Simulation summary

Task: estimate the DFT-r2SCAN result for tetragonal Ga2Rh2Y (I4/mmm).
Answer: bulk elastic modulus 130 GPa

Q: What does r²SCAN+U give for orthorhombic LiMoO4Si (Cmcm)?
A: The EFG V_zz (Li) is -0.26 ×10²¹ V/m², the EFG asymmetry parameter η at the Li site is 0.09, the abs(C_Q) for Li is 0.247 MHz, the highest-frequency Li NQR line is 0.124 MHz, the EFG V_zz (Mo) is -8.91 ×10²¹ V/m² and the EFG asymmetry parameter η at the Mo site is 0.31.

Q: What does DFT-r2SCAN give for orthorhombic Ca3CrN4 (Pbca)?
A: The convex hull distance ΔE_hull is 0.0 meV per atom, the cohesive energy per atom is 4.79 eV atom⁻¹ and the mass density is 3.24 g/cm³.

Task: estimate the DFT-r2SCAN result for the (100) facet of antiperovskite InNTb3 (TbIn-terminated, with Tb2N beneath and, on the other side, Tb2N-terminated, with TbIn beneath).
Answer: average surface energy of the two slab faces 1.20 J m⁻² and average isotropic surface stress (positive = tensile) 1.6 N/m

Q: What does DFT-HSE06 give for SiS2-type BeCl2?
A: The computed bandgap energy is 7.85 eV.

Task: estimate the DFT-r2SCAN result for orthorhombic B4Ir3Rh2Y2 (Fmmm).
Answer: density of electronic states at ε_F 0.28 per eV per atom

Experiment gives BaO11Ta2V2 (R-3m) a band gap of 2.36 eV (powder, UV-vis diffuse reflectance).
Task: estimate the GW (G₀W₀@r²SCAN) result for rhombohedral BaO11Ta2V2 (R-3m).
Answer: computed bandgap energy 4.66 eV

Task: estimate the DFT-r2SCAN result for Bi3PtO7 (C2221).
Answer: density of states at the Fermi level with spin-orbit coupling 0.30 per eV per atom

Task: estimate the PET-OMat-S (machine-learned potential) result for CsRbCaCl4 (I4mm) (+2.4% biaxial strain in the (001) plane).
Answer: V/N 37.1 Å³ per atom

Task: estimate the DFT-r2SCAN result for the (001) facet of tetragonal AlMn3 (I4/mmm) (remark: on the Mn side of (001), next to Al and Mn).
Answer: r2SCAN energy of N2 fragments coadsorbed on neighboring sites -3.01 eV

Q: What does DD-RSH-CAM with spin-orbit coupling give for chalcopyrite BeGeP2?
A: The computed bandgap energy is 1.66 eV.

Task: estimate the DFT-r2SCAN result for SrZr(AsO4)2 (P-3m1) (remark: has imaginary modes).
Answer: minimum phonon frequency (negative if imaginary) -89 cm⁻¹ and largest phonon frequency in the Brillouin zone 1009 cm⁻¹

Q: What does DFT-r2SCAN give for tetragonal GaIr4Zn3 (I4/mmm)?
A: The optical reflectivity R at 450 nm is 45 %, the optical reflectivity R at 550 nm is 40 %, the optical reflectivity R at 633 nm is 35 % and the optical reflectivity R at 650 nm is 37 %.

Q: What does r²SCAN+rVV10 give for Pt2SeS3 (C2/m)?
A: The band-gap shift per unit pressure is -155 meV/GPa, the computed ∂E_g/∂(ln V) is 4.54 eV, the computed hydrostatic deformation potential of the lowest direct gap (dE/d ln V) is 2.50 eV and the bulk modulus (K) is 29.3 GPa.

Q: What does the Boltzmann equation for a metal (r²SCAN, scaled by Ziman's formula, with PBEsol's spin-orbit correction) give for rhombohedral Ac4N3 (R-3m)?
A: The r2SCAN Ziman electron-phonon resistivity at 77 K, SOC-corrected where applicable is 9.93 μΩ cm.

Task: estimate the DFT-r2SCAN result for Y4CSe3 (I4/mmm).
Answer: V/N 22.4 Å³ per atom

Q: What does r²SCAN-L give for trigonal PbPtS3Te (P3m1)?
A: The DOS within ~0.2 eV of E_F is 0.380 states/eV per atom.

Task: estimate the DFT-r2SCAN result for MnSiN2 (Pna21).
Answer: largest phonon frequency in the Brillouin zone 993 cm⁻¹, maximum longitudinal phonon frequency at the Gamma point 993 cm⁻¹, average phonon frequency 486 cm⁻¹, Debye temperature from the first moment of the phonon density of states 933 K, max. phononic bandgap width 84 cm⁻¹ and zero-point vibrational energy 90.5 meV per atom

Task: estimate the DFT-r2SCAN result for monoclinic NRh2Zr6 (P21/c).
Answer: EFG V_zz (Rh) 12.1 ×10²¹ V/m², EFG asymmetry parameter η at the Rh site 0.11, EFG V_zz (N) 0.61 ×10²¹ V/m², EFG asymmetry parameter η at the N site 0.84, abs(C_Q) for N 0.303 MHz and highest-frequency N NQR line 0.292 MHz

Task: estimate the r²SCAN shifted to the HSE06 gap result for orthorhombic AcLi2N4Re (Pmn21).
Answer: direct absorption onset at α = 1 μm⁻¹ 3.61 eV, computed energy difference ΔE (absorption onset minus band gap) 0.10 eV, direct absorption onset at α = 10 μm⁻¹ 3.77 eV, 589 nm absorption coefficient due to k-conserving transitions 0.00 per μm and ideal PCE at 0.5 μm absorber thickness (direct transitions only) 0.8 %

Q: What does DFT-HSE06 give for the (101) facet of tetragonal BeSb2Sn (I-42d) (terminated by half a plane of Sb, with Be beneath, from the bulk band edges)?
A: The valence band maximum below the vacuum level is 4.46 eV.

Task: estimate the DFT-r2SCAN result for SrPd4Sn2 (P42/mnm).
Answer: Sr-4d N(E_F) per eV per Sr atom 0.55, Pd-4d N(E_F) per eV per Pd atom 0.36, Sn-5s N(E_F) per eV per Sn atom 0.071 and Sn-5p N(E_F) per eV per Sn atom 0.71

Q: What does DFT-r2SCAN give for Hg replacing Al (HgAl) (site 4 of 4) in hexagonal Ag5Al7Cu2 (P-6m2) (x_Hg = 3.57%)?
A: The cell parameter a is 2.893 Å, the c-axis lattice parameter is 30.24 Å, the average bond length at the dopant site (12 nearest neighbors) is 2.804 Å and the volume change per atom is 0.618 %.

Task: estimate the DFT-r2SCAN result for orthorhombic Al2FeU (Cmcm).
Answer: ΔE_f -0.28 eV atom⁻¹

Q: What does HSE06+D3 give for monoclinic F6NOP (Cm)?
A: The computed direct band gap is 4.75 eV, the mass density is 2.60 g/cm³ and the decomposition energy ΔE_d (compound minus competing phases) is -46 meV per atom.

Q: What does DFT-r2SCAN give for monoclinic As4NiPd3Ti3 (Pm)?
A: The ΔE_f is -0.74 eV atom⁻¹.

Q: What does DFT-r2SCAN give for monoclinic CuGdKO3 (C2/m)?
A: The magnetic moment per atom is 0.00 μ_B/atom.

Q: What does DFT-r2SCAN give for hexagonal PtRe7 (P-6m2)?
A: The V/N is 14.7 Å³ per atom.

Q: What does DFT-PBEsol give for Cu2Al2SeS3 (C2) (+2% uniaxial strain along [010])?
A: The E_strain is 1.434 meV per atom and the σ_uniaxial (tensile > 0) is 1.247 GPa.

Q: What does DFT-r2SCAN give for orthorhombic ordered TaW2.5Mo0.5 (Pbam)?
A: The density of electronic states at ε_F is 0.36 per eV per atom.

Task: estimate the DFT-r2SCAN result for the (110) facet of tetragonal Fe8Zn (I4/mmm).
Answer: surface energy per unit area 2.23 J m⁻²

Task: estimate the DFT-HSE06 result for the (100) facet of monoclinic AsRuTe (P21/c) (Te-terminated, with Ru beneath, from the bulk band edges).
Answer: valence band maximum below the vacuum level 5.41 eV